First-principles data

At the r2SCAN level, Sc<sub>3</sub>Hf<sub>3</sub>TaN<sub>8</sub> (space group R-3m, rhombohedral) shows a colour CIELAB (L*) of 39, a colour CIELAB (a*) of -3, a colour CIELAB (b*) of -27 and a colour CIELAB (C*) of 28.
At the r²SCAN+rVV10 level, Rb3AgMg2Cl8 (space group P-3m1) shows a formation energy of -2.0 eV per atom.
At the r²SCAN+rVV10 level, KMnAs (space group P4/nmm, tetragonal) shows a highest phonon frequency of 238 cm-1, a highest longitudinal phonon frequency at gamma of 238 cm-1, a mean phonon frequency of 145 cm-1, a Debye temperature of the mean phonon frequency of 278 K, a widest phonon gap of 0 cm-1 and a zero point energy of 27.0 meV/atom.
At the PET-OMat-S (machine-learned potential) level, VInF<sub>3</sub> (space group Pm-3m, cubic) (-3% biaxial strain in the (111) plane, other dimensions held) shows a highest zone-centre vibration of the computed cell of 517.8 cm⁻¹, an energy relative to the unstrained cell of 14.01 meV/atom and a mean in-plane stress, positive in tension of -5.149 GPa.
According to HSE06 with spin–orbit coupling, hole carriers in LiCaMgSiN<sub>3</sub> (space group C2/m, monoclinic) has a Seebeck coefficient at 300 K (doping 1e+18 per cm³) of 547 μV/K, a Seebeck coefficient at 300 K (doping 1e+19 per cm³) of 350 μV/K, a Seebeck coefficient at 300 K (doping 1e+20 per cm³) of 167 μV/K and a Seebeck coefficient at 300 K (doping 1e+21 per cm³) of 53 μV/K.
At the r²SCAN+rVV10 shifted to the HSE06 gap level, NHS<sub>2</sub>O<sub>4</sub>Cl<sub>2</sub> (space group P2<sub>1</sub>/c, monoclinic) shows an onset of direct absorption at 1 per μm of 6.08 eV, a calculated onset above band gap of 0.13 eV, an onset of direct absorption at 10 per μm of 6.54 eV, a direct absorption at 589 nm of 0.00 per μm and an efficiency of an ideal solar cell 0.5 μm thick by direct absorption of 0.0 %.
At the r²SCAN+U level, CuNi<sub>2</sub>Ge<sub>4</sub>O<sub>12</sub> (space group P-1, triclinic) shows a calculated least direct gap of 0.50 eV.
According to HSE06, Na<sub>3</sub>H<sub>2</sub>F (space group Immm, orthorhombic) (at 1.5 GPa) has a lowest optical phonon at the zone centre (negative if imaginary) of 151.5 cm⁻¹.
According to PET-OMAD-S (machine-learned potential), Pt<sub>6</sub>GeSi<sub>2</sub> (space group Fmmm, orthorhombic) has a shear modulus (Hill average) of 49.25 GPa, a Young's modulus (Hill average) of 137.0 GPa, a Poisson's ratio (Hill average) of 0.390, a longitudinal speed of sound in a polycrystal of 4.227 km/s, a transverse speed of sound in a polycrystal of 1.792 km/s and an elastic Debye temperature of 241.2 K.
At the HSE06 level, Ba<sub>5</sub>Bi<sub>2</sub> (space group C2/c, monoclinic) shows a calculated band gap of 0.1 eV.
At the G0W0@r²SCAN, with spin-orbit coupling where it matters, averaged at 300 K, over all directions level, SiTe (space group Cmc21) shows a mean electron mass by G0W0 of 0.275 mₑ.
At the r2SCAN level, the (010) surface of GaAlN<sub>2</sub> (space group Cm, monoclinic) (7.9 Å film) shows a surface energy of 2.3 J/m².
Measurements on unstrained GeO2 (P3121) find a highest zone-centre phonon of 960 cm⁻¹ (Raman). At the PBEsol level, α-quartz germanium oxide (space group P3<sub>1</sub>21, trigonal) (-1.6% uniaxial strain along [1-100]) (remark: without LO-TO splitting) shows a highest zone-center phonon of 902 cm⁻¹.
According to r²SCAN+rVV10 with HSE06 band edges, Sb<sub>Se</sub> in CdGa<sub>4</sub>Sb<sub>4</sub>Se (space group R3m, rhombohedral) (in the growth that favours it most) has a formation energy with Fermi level in mid gap of 0.28 eV.
At the r²SCAN+rVV10 level, C5H4ClIN4O (space group P21/c) shows a calculated least direct gap of 3.09 eV and a calculated band gap with spin-orbit coupling of 2.84 eV.
At the r²SCAN+rVV10 level, the CoB(110) (Pnma)/Ba<sub>2</sub>In<sub>2</sub>O<sub>5</sub>(100) (Ima2) interface (remark: this method failed a lab check: work of separation) shows a work of separation of 2.88 J/m².
At the HSE06 level, As on S's site in CuSCN (space group P63mc) shows a transition level above valence band (0/-1) of 1.21 eV and a transition level below conduction band (0/-1) of 1.99 eV.
At the r2SCAN level, MgZrAl (space group P-62m, hexagonal) shows a quadrupole coupling size (Zr) of 50.8 MHz and a highest NQR line (Zr) of 15.2 MHz.
At the PBEsol+D3(BJ) level, trifluorophosphine (space group Ama2, orthorhombic) (at 1.5 GPa) shows a lowest optical phonon at the zone centre (negative if imaginary) of 83.51 cm⁻¹.
According to SevenNet-0 (machine-learned potential), La<sub>6</sub>CuAuAl<sub>6</sub>Si<sub>4</sub> (space group P-62m, hexagonal) (+3% biaxial strain in the (0001) plane) has an energy relative to the unstrained cell of 7.018 meV/atom and a mean in-plane stress, positive in tension of 1.705 GPa.
At the PET-MAD-S 1.6 (machine-learned potential) level, SrCaGe (space group P-62m, hexagonal) shows a shear modulus (Hill average) of 24.22 GPa, a Young's modulus (Hill average) of 58.89 GPa, an elastic constant C11 of 62.47 GPa, an elastic constant C12 of 23.93 GPa, an elastic constant C13 of 18.25 GPa and an elastic constant C33 of 65.06 GPa.
At the HSE06 level, Zr(AsO<sub>4</sub>)F (space group C2/m, monoclinic) shows a calculated band gap of 6.5 eV.
At the r2SCAN level, Y<sub>12</sub>Pd<sub>6</sub>Al (space group Im-3, cubic) shows a reflectance (450 nm) of 56 %, a reflectance (550 nm) of 54 %, a reflectance (633 nm) of 56 % and a reflectance (650 nm) of 56 %.
According to r2SCAN, MgGeP (space group R-3m) has a colour CIELAB (L*) of 60, a colour CIELAB (a*) of -3, a colour CIELAB (b*) of -6 and a colour CIELAB (C*) of 6.